{"formula": "CrWN₂ (chromium tungsten nitride)", "sg": "Amm2, No. 38", "xc": "HSE06", "electron effective mass along the lightest direction [m0]": 0.027, "electron effective mass along the heaviest direction [m0]": 4.5, "m*_DOS (electrons) [m0]": 0.37, "effective density of states in the conduction band at room temperature [cm⁻³]": 5.6e+18, "hole effective mass m_p* [m0]": 0.054, "hole effective mass along the lightest direction [m0]": 0.019}
{"formula": "NaLiB2N2H10", "sg": "P-1", "case": "S on N's site, site 2i at 0.11 0.76 0.14, in equilibrium with the phases into which the crystal would decompose", "xc": "r2SCAN with HSE06 band edges", "ΔH_f (E_F = E_VBM + E_g/2) [eV]": 2.59}
{"formula": "C₉H₁₀EuN₃O₉", "sg": "P1̄, No. 2", "xc": "r2SCAN+rVV10", "Eu 5d electron count per atom (filled states)": 1.1, "occupied Eu 5d band centre relative to the VBM [eV]": -4.31, "Eu 4f electron count per atom (filled states)": 6.2, "occupied Eu 4f band centre relative to the VBM [eV]": -1.14, "C 2p electron count per atom (filled states)": 2.5, "occupied C 2p band centre relative to the VBM [eV]": -5.03}
{"formula": "intermetallic Ti₂Sn", "sg": "P6₃/mmc, No. 194", "case": "[11̄00]–[0001] shear strain: +2.4%", "xc": "LDA", "remark": "doubtful: the average over energy may be far from the value at the Fermi level itself, and can even change the other way", "electronic DOS in a window of about ±0.2 eV centered on the Fermi energy [states/eV per atom]": 0.669}
{"formula": "C2F6S", "sg": "P21/m", "xc": "rVV10", "volume [Å^3/atom]": 13.6}
{"formula": "InSb₂S₄Cl", "sg": "C2/m, No. 12", "xc": "PBE0", "computed energy band gap [eV]": 2.92, "measured": "band gap = 1.8 eV (UV-vis diffuse reflectance)"}
{"formula": "LiGaO2", "sg": "Pna21", "xc": "Boltzmann equation in r2SCAN", "Wigner coherence term as a fraction of the total lattice thermal conductivity at room temperature (r2SCAN, Boltzmann transport) [%]": 1.00, "max-to-min anisotropy ratio of the phonon thermal conductivity at room temperature from r²SCAN BTE calculations": 1.16, "minimum principal component of κ_ph(300 K) from the BTE at the r²SCAN level [W/(m·K)]": 20.14, "mean relative phonon linewidth at room temperature (BTE, r2SCAN) [%]": 0.90, "κ_l,avg at room temperature (r²SCAN) [W/(m·K)]": 21.8, "measured": "thermal conductivity = 17 W/(m K) (single crystal, 295 K, 3-omega)"}
{"formula": "intermetallic Co₂Sn₃", "sg": "P6₃/mmc, No. 194", "xc": "r²SCAN", "electronic DOS in a window of about ±0.2 eV centered on the Fermi energy [states/eV per atom]": 0.691}
{"formula": "Chevrel phase Mo₆CaS₈", "xc": "r²SCAN", "ΔE_f [eV atom⁻¹]": -1.03}
{"formula": "UBa₂P₂O₁₀", "sg": "C2/m, No. 12", "xc": "DD-PBE0", "computed E_g^dir [eV]": 6.258}
{"formula": "Co₂CuGe (cobalt copper germanide)", "sg": "I4/mmm, No. 139", "xc": "r2SCAN + spin-orbit coupling", "Co orbital magnetic moment (spin quantization axis along c) [μB]": 0.071, "orbital moment μ_L of Co for spins parallel to the a axis [μB]": 0.050}
{"formula": "LiPtF₅ (lithium platinum fluoride)", "sg": "C2/c, No. 15", "xc": "r2SCAN + spin-orbit coupling", "valence-band spin splitting [meV]": 0.00, "valence-band linear Rashba/Dresselhaus spin-splitting coefficient [eV Å]": 0.00, "spin-orbit-induced spin splitting in the conduction band [meV]": 0.00, "spin-splitting coefficient α_CB [eV Å]": 0.00}
{"formula": "C₃₁H₁₆BF₁₃N₂", "sg": "P1, No. 1", "xc": "r2SCAN + spin-orbit coupling", "r²SCAN bandgap including SOC [eV]": 1.62}
{"formula": "Fr2NiP2", "sg": "Cmcm", "xc": "r2SCAN + spin-orbit coupling", "valence-band spin splitting [meV]": 0.00, "valence-band linear Rashba/Dresselhaus spin-splitting coefficient [eV Å]": 0.00, "spin-orbit-induced spin splitting in the conduction band [meV]": 0.00, "spin-splitting coefficient α_CB [eV Å]": 0.00}
{"formula": "Bi₆O₅F₈", "sg": "P1, No. 1", "xc": "r²SCAN", "F 2p electron count per atom (filled states)": 5.6, "occupied F 2p band centre relative to the VBM [eV]": -3.39}
{"formula": "Zr₃C₂ (zirconium carbide)", "sg": "P3̄m1, No. 164", "xc": "r²SCAN", "Zr 4d electron count per atom (filled states)": 2.8, "C 2p electron count per atom (filled states)": 3.3, "carbon 2p band centre (filled states only, Fermi level at zero) [eV]": -3.25}
{"formula": "MgHgSe₂ (magnesium mercury selenide)", "sg": "P3m1, No. 156", "case": "n-type carriers", "xc": "r2SCAN + spin-orbit coupling", "remark": "The undoped crystal's own electrons and holes change the coefficient by 10 μV/K or more up to 10¹⁸ per cm³ at 900 K, and the second set's often at heavier doping and lower temperature too. Those values hang on the gap, and on giving electrons and holes the same relaxation time. r2SCAN usually makes a gap too narrow. HSE06 gives these bands a gap of 1.03 eV", "Seebeck coefficient S at T = 900 K and doping concentration 1e+18 cm⁻³ [μV/K]": -309, "Seebeck coefficient S at T = 900 K and doping concentration 1e+19 cm⁻³ [μV/K]": -168}
{"formula": "ZrIrCuAl", "sg": "F-43m", "xc": "r²SCAN", "shear modulus μ [GPa]": 36.5, "Young's modulus [GPa]": 102, "Poisson coefficient": 0.40, "density ρ [g/cm³]": 9.99, "bulk modulus (K) [GPa]": 178, "universal anisotropy factor A_U": 0.19}
{"formula": "Al₄Ti₈CO₃", "sg": "P3̄m1, No. 164", "xc": "r²SCAN", "B_0 [GPa]": 160}
{"formula": "disodium peroxide (NaO)", "sg": "C2/m, No. 12", "xc": "G0W0+BSE", "binding energy of the lowest Q = 0 exciton [eV]": 3.228, "lowest bright exciton energy [eV]": 4.508}
{"formula": "Ti₅Ga₂Si₂ (titanium gallium silicide)", "sg": "Cmce, No. 64", "xc": "r²SCAN", "average imaginary part of the interband relative permittivity (800–2500 nm)": 33}
{"formula": "intermetallic LaNiRhIn₂", "sg": "P4/nmm, No. 129", "xc": "r²SCAN", "D(E_F) [per eV per atom]": 0.59}
{"formula": "InAlSb₂ (indium aluminum antimonide)", "sg": "R3m, No. 160", "case": "(0001) in-plane biaxial strain of -1%", "xc": "HSE06", "computed E_g^dir [eV]": 1.013}
{"formula": "ZnFeF₄ (zinc iron fluoride)", "sg": "Cmmm, No. 65", "xc": "r2SCAN+U", "total magnetic moment per atom [μB/atom]": 0.00}
{"formula": "Nb3VC3", "sg": "R3m", "xc": "r²SCAN", "electronic DOS in a window of about ±0.2 eV centered on the Fermi energy [states/eV per atom]": 0.461}
{"formula": "intermetallic Rh₄Ni", "sg": "I4/m, No. 87", "xc": "r²SCAN", "computed energy band gap [eV]": 0.00}
{"formula": "CaV(CO3)2", "sg": "R-3", "xc": "r2SCAN+U and HSE06", "static dielectric constant ε_0": 6.8}
{"formula": "C₂₄H₃₈N₈O₈", "sg": "P1̄, No. 2", "xc": "r2SCAN+rVV10", "ΔE_f [eV atom⁻¹]": -0.35}
{"formula": "intermetallic NiAuZn₂", "sg": "I4/mmm, No. 139", "xc": "r²SCAN", "abs. cross section per particle volume (small sphere in water, 400–700 nm) [μm²/μm³]": 16, "abs. cross section per particle volume (small sphere in water, 700–1350 nm) [μm²/μm³]": 5.5}
{"formula": "CGeSi₄", "sg": "P3m1, No. 156", "xc": "HSE06", "remark": "doubtful: it includes the strain energy of another functional's geometry", "ΔE_f [eV atom⁻¹]": 0.32}
{"formula": "Rb2PbSe2O8", "sg": "R-3m", "xc": "r²SCAN", "unit-cell parameter a [angstrom]": 5.783, "unit cell dimension c [angstrom]": 21.98, "density ρ [g/cm³]": 5.196, "mean NN distance [angstrom]": 1.892}
{"formula": "Zn₂GeS₄", "sg": "I4̄2m, No. 121", "xc": "B3LYP", "ΔE_f [eV atom⁻¹]": -0.73}